Simulation summary

We ran HSE06 hybrid DFT on tetraphosphorus heptoxide (P1) and found that its calculated band gap is 5.82 eV.
When vanadium mononitride (P-62m) (cell parameters taken from TaN) is calculated with WC, the calculated band gap is 0.00 eV. Measurements on unstrained VN (NaCl type, Fm-3m) find a band gap of 0 eV (a metal, no gap).
When Ge2As2STe4 (R3m) (+2% (0001) biaxial strain, out-of-plane dimension fixed) is calculated with HSE06 hybrid DFT, the calculated band gap is 0.61 eV.
When zinc-blende BP (F-43m) is calculated with PBE0@PBE, the calculated band gap is 2.59 eV. When it is measured, the band gap is 2.1 eV.
We ran HSE06 hybrid DFT on Cs2PtH6 (Fm-3m) and found that its calculated band gap is 4.88 eV.
We ran HSE06 hybrid DFT on Sr2GaNbO6 (I4/m) and found that its calculated band gap is 5.06 eV. In experiments on it, the band gap is 3.8 eV (powder, diffuse reflectance).
When Rb2BaSnPo4 (I-42m) is calculated with HSE06 hybrid DFT, the calculated band gap is 1.27 eV.
When LiGe2N3 (Cmc21) is calculated with HSE06 hybrid DFT, the calculated band gap is 4.38 eV. Experiment gives LiGe2N3 (Cmc21) a band gap of 4.16 eV.
We ran DFT (PBE) on Ti2HfMoSi4 (Pmm2) and found that its calculated band gap is 0.00 eV.
When LuHfNbO6 (Cm) is calculated with GW (G0W0@r²SCAN), the calculated band gap is 4.51 eV.
When lead chloride iodide (P4/nmm) is calculated with HSE06 hybrid DFT, the calculated band gap is 3.48 eV.
When RbBr7 (Cm) is calculated with r²SCAN+rVV10, the calculated band gap is 1.44 eV.
When the (0001) surface of beta-Ge3N4 (P63/m) (4.7 Å film) is calculated with HSE06@PBE, the calculated band gap is 1.25 eV.
When TaO2(ClO2) (P21) is calculated with r2SCAN meta-GGA, the calculated band gap is 2.82 eV.
We ran GW (G0W0@PBE) on strontium titanium oxide (Amm2) and found that its calculated band gap is 3.57 eV. In the lab, SrTiO3 (perovskite) shows a band gap of 3.2 eV (indirect, approximate).
When CaCd2P2 (P-3m1) ((0001)-plane biaxial strain: +1.2%) is calculated with PBE0@PBE, the calculated band gap is 2.17 eV. When unstrained CaCd2P2 (P-3m1) is measured, the band gap is 1.58 eV (powder, photoluminescence).
When YGaN2 (P-4m2) (7.5 GPa) is calculated with r2SCAN meta-GGA, the calculated band gap is 0.88 eV.
We ran HSE06 hybrid DFT on Li4ZnN2 (R-3m) and found that its calculated band gap is 2.07 eV.
When Rb3YF6 (I4/mmm) is calculated with HSE06 hybrid DFT, the calculated band gap is 7.04 eV.
When tetragonal CsAuCl3 perovskite (I4/mmm) is calculated with DD-r²SCANH with spin-orbit coupling, the calculated band gap is 0.93 eV.
We ran HSE06 hybrid DFT on Li2ZnSnTe4 (I-4) and found that its calculated band gap is 1.83 eV.
When Na2Au (I4/mcm) is calculated with PBEsol+D3(BJ), the calculated band gap is 0.00 eV.
We ran HSE06@PBE on B2PN (Pmc21) and found that its calculated band gap is 1.68 eV.
We ran HSE06 hybrid DFT on Pb2SnTeSe2 (P-3m1) and found that its calculated band gap is 0.48 eV.
When Sc3FeC4 (Immm) is calculated with r2SCAN meta-GGA, the calculated band gap is 0.00 eV. As measured, it has a band gap of 0 eV (a metal, no gap).
When Rb3TlF4 (Pm-3m) is calculated with DD-r²SCANH with spin-orbit coupling, the calculated band gap is 6.72 eV.
We ran r²SCAN+rVV10 on Cs2TaTlPo4 (I-42m) and found that its calculated band gap is 1.65 eV.
We ran GLLB-SC on wurtzite MgSe (P63mc) (+2% biaxial strain in the (0001) plane, other dimensions held) and found that its calculated band gap is 4.70 eV. Experimentally, unstrained MgSe (zincblende, F-43m) has a band gap of 4.0 eV.
When dibarium nitride (R-3m) (+2.25% [11-20]/[0001] shear strain) is calculated with DFT (PBE), the calculated band gap is 0.00 eV. Measurements on unstrained Ba2N (R-3m) find a band gap of 0 eV (metallic, no gap).
We ran r²SCAN0 on Cs2CaBeF6 (Fm-3m) and found that its calculated band gap is 11.05 eV.
We ran DFT (PBE) on GaAl2AsN4 (I-42m) and found that its calculated band gap is 0.00 eV.
When vanadium monoxide (C2/m) is calculated with r²SCAN+U, the calculated band gap is 2.40 eV.